crystal	symmetry	system	functional	remark	result	observed
tetragonal MnSiY	P4/nmm	-	r2SCAN	metallic, and in good metals electrons carry most of the heat	ratio of bulk modulus to shear modulus 1.30; longitudinal acoustic velocity 5.95 km/s; shear-wave speed c_s 3.66 km/s; average sound velocity 4.04 km/s; Debye temperature (Θ_D) 449 K; κ_min 1.0 W/(m·K)	-
monoclinic Ca2LaNbO6	P21/c	-	r2SCAN	-	enthalpy of formation -3.3 eV atom⁻¹	-
hexagonal GaTe	-	-	r2SCAN+D4	-	bulk modulus K 25 GPa	GaTe (C2/m): bulk modulus 30 GPa (lattice constants under pressure)
ScF3	R-3c	-	r2SCAN	-	√⟨u_c²⟩ of Sc at 298 K 0.083 angstrom; square root of the mean-square displacement (MSD) of Sc along an axis normal to c at 298 K 0.083 angstrom; √⟨u_c²⟩ of F at 298 K 0.148 angstrom; square root of the mean-square displacement (MSD) of F along an axis normal to c at 298 K 0.142 angstrom	-
tetragonal As2Cd5GeS4	P-4m2	(201)-oriented surface	r2SCAN	-	surface energy 0.5 J/m²	-
MgAu2F8	C2/m	(001) surface, ending in AuF4 over Mg, from the bulk band edges	HSE06	-	E_vac − E_CBM 5.6 eV	-
CaAgIn5	P4/mmm	-	r2SCAN	-	intraband plasma frequency 6.53 eV; Fermi velocity v_F (rms) 9.91 ×10⁵ m/s; ρ_0λ product 12.2 ×10⁻¹⁶ Ω m²; plasma frequency along the direction where it is lowest 5.70 eV; largest principal plasma frequency 6.91 eV; product of resistivity and electron mean free path along the most favourable axis 11.2 ×10⁻¹⁶ Ω m²	-
In0.6875Ga0.3125As0.6875Sb0.3125/CdSe on InAs(110)	-	-	HSE06 + SOC	-	valence band step from CdSe to In0.6875Ga0.3125As0.6875Sb0.3125 1.090 eV; calculated E_g(In0.6875Ga0.3125As0.6875Sb0.3125) 0.182 eV; calculated E_g(CdSe) 1.382 eV	-
Tl2HgBr4	C2/m	-	HSEsol	-	calculated minimum direct band gap 2.816 eV	-
hexagonal Ac5AsP4	P63/mmc	-	r2SCAN+rVV10	-	G 42 GPa; modulus of elasticity in tension 104 GPa	-
La2Pd3In5	Cmc21	-	r2SCAN	-	worst-axis resistivity scaling figure of merit ρ_0 × λ 44.4 ×10⁻¹⁶ Ω m²	-
cubic CdMgPdZr	F-43m	-	r2SCAN	-	volume per atom 19 A^3/atom	-
hexagonal SiTaTi	P-62m	-	r2SCAN	-	crystal density 9.09 g/cm3; E_coh 6.43 eV atom⁻¹; density of states at the Fermi energy 0.59 per eV per atom	-
monoclinic O15P5W	P21/m	-	r2SCAN+U+rVV10	-	V_zz at the W nucleus -20.5 ×10²¹ V/m²; asymmetry parameter η of the W EFG tensor 0.49	-
monoclinic BiMgN4SbZn	Pc	+2% biaxial strain in the (001) plane, other dimensions held	HSE06	-	calculated band-gap energy 1.7 eV	-
orthorhombic O7STe2	Pmn21	chlorine substituting for oxygen, site 2a at 0 0.71 0.67	r2SCAN+rVV10 with HSE06 band edges	The perfect crystal gains by a distortion that a defect or a carrier set off in another calculation, so it is probably unstable at 0 K, and these numbers are for the undistorted form	(+/-) thermodynamic transition level above the valence band edge 2.78 eV; (+/-) thermodynamic transition level below the conduction band edge 1.67 eV	-
tetragonal As3Hf2	P4/nmm	(111)-oriented surface	r2SCAN	-	electron work function 4.3 eV	-
rhombohedral Au3NbS3Se	R3m	-	HSE06	-	calculated minimum direct band gap 2.158 eV	-
trigonal Bi2O2S	P-3m1	-	r2SCAN + SOC	-	intrinsic S at T = 900 K (DOS scattering model) -687 μV/K	-
rhombohedral Al2MgY4	R-3m	-	r2SCAN	-	bulk modulus K 51 GPa	-
antiperovskite CuNNi3	-	-	r2SCAN	-	d ln μ/d ln V of the magnetic moment μ 3.79; hydrostatic bulk modulus 217 GPa	-
L12 TiPd3	Pm-3m	+2.4% biaxial strain in the (111) plane	mBEEF	-	volume per atom 15 A^3/atom	unstrained TiPd3 (Pm-3m): volume 13.94 Å³/atom (diffraction)
orthorhombic Ag4AlAu	Cmmm	-	r2SCAN	-	unscreened plasma energy of the conduction electrons 7.77 eV; unscreened plasma energy (minimum over polarisation directions) 7.17 eV; −Re(ε)/Im(ε) at a wavelength of 633 nm 2.9; solar energy absorption of an opaque layer 17 %; luminous transmittance T_lum for a 10 nm thin film 45 %; spectral width of the indefinite-permittivity range 0.00 eV	-
monoclinic BeH3K	P21/c	-	r2SCAN + SOC	-	r2SCAN band gap with spin-orbit coupling 4.63 eV	-